r²SCANh gives BaLaCuS<sub>2</sub>Se (Cmcm) (biaxial ε<sub>∥</sub> = +3%, (100) plane) a computed direct band gap of 2.078 eV.
r²SCAN shifted to the HSE06 gap predicts that Li<sub>2</sub>CuPdF<sub>6</sub> (P1) has an E<sub>onset</sub> (direct absorption, α = 1/μm) of 3.98 eV, a computed energy difference ΔE (absorption onset minus band gap) of 0.05 eV, an E<sub>onset</sub> (direct absorption, α = 10/μm) of 4.32 eV, a direct absorption coefficient at 589 nm of 0.00 per μm and an ideal PCE at 0.5 μm absorber thickness (direct transitions only) of 0.0 %.
r2SCAN meta-GGA predicts that AcBrF<sub>2</sub> (Cmcm) has an electron effective mass along the b axis of 0.33 m₀, an electron effective mass along a of 0.43 m₀ and a m<sub>e</sub>* along c of 0.50 m₀.
r2SCAN meta-GGA predicts that Mn<sub>5</sub>Ga<sub>2</sub>Al (I4/mmm) has a modulus of rigidity (G) of 62 GPa.
r²SCAN with HSE06 band edges gives a ZrB<sub>2</sub>/4H-SiC (0001) Schottky junction (remark: this method failed its lab check) an n-type SBH of 1.09 eV and a p-type SBH of 2.05 eV.
HSE06 hybrid DFT gives orthorhombic Ir1 O8 Pt2 Ru1 (Immm) (remark: doubtful) a mean atomic volume of 10.6 Å3/atom.
HSE06 hybrid DFT predicts that GaAl<sub>3</sub>AsSb<sub>3</sub> (P3m1) (remark: doubtful: it includes the strain energy of another functional's geometry) has a formation energy from the elements of -0.30 eV per atom.
r2SCAN meta-GGA gives Hf<sub>2</sub>CrZn (P4/mmm) a density of states at the Fermi level of 0.72 per eV per atom.
r2SCAN meta-GGA gives Na<sub>2</sub>Lu(CO<sub>3</sub>)<sub>2</sub>F (C2/c) a hole effective mass along b of 24 m₀.
r2SCAN meta-GGA predicts that Ba<sub>2</sub>HfOS<sub>3</sub> (Immm) has a mean atomic volume of 24.3 Å3/atom.
the study of a defect (r²SCAN, against HSE06's band edges) predicts that the H interstitial (H<sub>i</sub>) in CuGeSiP<sub>3</sub> (Cm) has a defect formation energy for a midgap Fermi level, minimized over the allowed atomic chemical potentials of 1.69 eV.
DD-RSH-CAM gives Y on Sr's site in Sr2YTaO6 (P21/c) (remark: further charges may be stable) an E(+1/0) - E<sub>VBM</sub> of 6.14 eV and an E<sub>CBM</sub> - E(+1/0) of 0.75 eV.
r2SCAN meta-GGA gives copper(II) hexafluorozirconate (P-1) an electron DOS mass m<sub>de</sub> of 20 m₀, an effective density of states at the conduction band edge at room temperature of 2.3e+21 cm^-3, an energy distance to the next-lowest conduction band with the same spin orientation of 3.31 eV, a hole effective mass of 27 m₀, a valence band DOS mass of 13 m₀ and an effective density of states for holes at room temperature of 1.2e+21 cm^-3.
r2SCAN meta-GGA predicts that LaNiRhGaP (P4/nmm) has an unscreened Drude plasma energy of 4.51 eV, a lowest unscreened intraband plasma energy over electric-field directions of 3.93 eV, an energy of the lowest plasmon mode of 14.45 eV, a −ε<sub>1</sub>/ε<sub>2</sub> at 633 nm of 0.08, a solar-weighted absorptance of an optically thick sample of 44 % and a visible transmittance T<sub>vis</sub> at a film thickness of 10 nm of 29 %.
a dielectric-dependent hybrid+SOC gives the LaGa<sub>0.25</sub>Y<sub>0.75</sub>O<sub>3</sub>/LaScO<sub>3</sub> interface on BaSn<sub>0.75</sub>Ti<sub>0.25</sub>O<sub>3</sub>(001) (remark: this method failed a lab check: barrier for electrons) an E<sub>c</sub>(LaScO<sub>3</sub>) - E<sub>c</sub>(LaGa<sub>0.25</sub>Y<sub>0.75</sub>O<sub>3</sub>) of -0.310 eV.
r²SCAN+rVV10 predicts that the (001) face of Ba<sub>2</sub>InAs<sub>2</sub>F (I-42d) (remark: perhaps lowered by a distortion) has a surface formation energy of 0.88 J m⁻².
r²SCAN+SOC predicts that holes in scheelite-type YVO4 (I41/a) has a Seebeck coefficient α for a doping density of 1e+18/cm³ at room temperature of 723 μV/K, a Seebeck coefficient α for a doping density of 1e+19/cm³ at room temperature of 525 μV/K, a Seebeck coefficient α for a doping density of 1e+20/cm³ at room temperature of 329 μV/K and a Seebeck coefficient α for a doping density of 1e+21/cm³ at room temperature of 153 μV/K.
r2SCAN meta-GGA predicts that Y2AuZn7 (P-4m2) has a density of states at the Fermi level of 0.51 per eV per atom.
r2SCAN meta-GGA gives U<sub>2</sub>FeAl<sub>20</sub> (I-42m) a density of states at the Fermi level of 0.45 per eV per atom.
r2SCAN meta-GGA predicts that Y<sub>5</sub>AuGa<sub>4</sub> (P4/mmm) has a total DOS at the Fermi energy calculated with SOC of 0.44 per eV per atom.
r2SCAN meta-GGA gives P<sub>9</sub>Se<sub>4</sub>S<sub>2</sub> (P-1) a D<sub>calc</sub> of 3.289 g/cc, an average nearest-neighbor distance of 2.322 Å, a lattice parameter a of 5.800 Å, a lattice parameter b of 5.813 Å, a c-axis length of 11.52 Å and a mean first-shell distance at the P site of 2.385 Å.
r²SCAN with HSE06 band edges gives interstitial Be in BeO (P42/mnm) (remark: further charges may be stable) a no-phonon line energy for hole trapping by the defect in charge state +1 of 6.73 eV, a Franck-Condon shift d<sub>FC</sub> for capture of a hole by a center of charge +1 of 2.36 eV, an average vibrational quantum for hole capture by a center of charge +1 of 95 meV, a Huang–Rhys factor S (lower bound, hole capture, q = +1) of 24.8, a classical barrier ΔE<sub>b</sub> for non-radiative hole capture in the +1 charge state of 2.03 eV and an E<sub>em</sub> (radiative h⁺ capture, initial charge +1) of 4.38 eV.
BEEF-vdW predicts that neutral Zr on the Cu site (ZrCu) in ZrNiCuAl (P-3m1) (32-atom supercell, elemental reference states) (remark: doubtful: it includes the strain energy of another functional's geometry) has a formation enthalpy of 2.82 eV.
r2SCAN meta-GGA gives a self-localized electron in zinc monoxide (F-43m) (remark: no self-trapped carrier was found) a self-trapping energy of 0.00 eV.
r2SCAN meta-GGA predicts that the (111) surface of MnRhB (Pnma) has a work function φ of 4.54 eV.
r²SCAN+SOC predicts that La5Pb3P (P63/mcm) (remark: The undoped crystal's own electrons and holes change the coefficient by 10 μV/K or more up to 10²⁰ per cm³ at 300 K, up to 10²¹ at 600 K and up to 10²¹ at 900 K, and the second set's often at heavier doping and lower temperature too. Those values, of which some even have their sign reversed, hang on the gap, and on giving electrons and holes the same relaxation time. r2SCAN can close a real gap. HSE06 gives these bands no gap) has an undoped electrical conductivity over relaxation time along the a axis at room temperature of 3.4 ×10¹⁸ per Ω m s, an undoped electrical conductivity over relaxation time along the a axis at 600 K of 6.4 ×10¹⁸ per Ω m s, an undoped electrical conductivity over relaxation time along the a axis at 900 K of 9.0 ×10¹⁸ per Ω m s, an undoped conductivity σ along lattice vector c divided by scattering time τ at room temperature of 4.6 ×10¹⁸ per Ω m s, an undoped conductivity σ along lattice vector c divided by scattering time τ at 600 K of 12 ×10¹⁸ per Ω m s and an undoped conductivity σ along lattice vector c divided by scattering time τ at 900 K of 18 ×10¹⁸ per Ω m s.
an estimate of Ce³⁺'s light (PBEsol ΔSCF and a learned potential's force constants, scaled to measurement) gives calcium yttrium aluminate (Pnma) (site: Ca) an estimated photon energy of 5d → 4f emission from trivalent cerium of 2.27 eV.
r²SCAN+rVV10 gives Li3CmTe3 (R-3) an electron DOS mass m<sub>de</sub> of 19 m₀, an effective density of states at the conduction band edge at room temperature of 2.1e+21 cm^-3, an energy distance to the next-lowest conduction band with the same spin orientation of 0.01 eV, a hole effective mass of 0.69 m₀, a valence band DOS mass of 0.95 m₀ and an effective density of states for holes at room temperature of 2.3e+19 cm^-3.
r2SCAN meta-GGA predicts that Mn<sub>2</sub>Ir<sub>5</sub>SnB<sub>2</sub> (P4/mbm) has an electric field gradient V<sub>zz</sub> at Mn of -1.22 ×10²¹ V/m², an EFG asymmetry parameter η at the Mn site of 0.66, a modulus of the manganese nuclear quadrupole coupling e²Qq/h of 9.71 MHz, a highest zero-field quadrupole resonance frequency of the Mn nuclei of 2.72 MHz, an electric field gradient V<sub>zz</sub> at Sn of 12.8 ×10²¹ V/m² and an EFG asymmetry parameter η at the Sn site of 0.00.
r2SCAN meta-GGA gives NbMnCo<sub>2</sub> (Fm-3m) a mean atomic volume of 13.2 Å3/atom.
r2SCAN meta-GGA predicts that Ca<sub>4</sub>Cu<sub>3</sub>In (Pmm2) (remark: metallic, and in good metals electrons carry most of the heat) has a B/G ratio of 2.25, a longitudinal acoustic velocity of 3.96 km s⁻¹, a shear-wave speed c<sub>s</sub> of 2.09 km s⁻¹, a Debye sound velocity v<sub>D</sub> of 2.34 km s⁻¹, a Θ<sub>D</sub> of 236 K and a minimum lattice thermal conductivity κ<sub>min</sub> of 0.52 W/mK.
r2SCAN meta-GGA gives Ca<sub>3</sub>LaSi<sub>8</sub> (P-4m2) an unscreened Drude plasma energy of 3.64 eV, a lowest unscreened intraband plasma energy over electric-field directions of 2.00 eV, an energy of the lowest plasmon mode of 14.87 eV, a −ε<sub>1</sub>/ε<sub>2</sub> at 633 nm of 0.10, a solar-weighted absorptance of an optically thick sample of 42 % and a visible transmittance T<sub>vis</sub> at a film thickness of 10 nm of 32 %.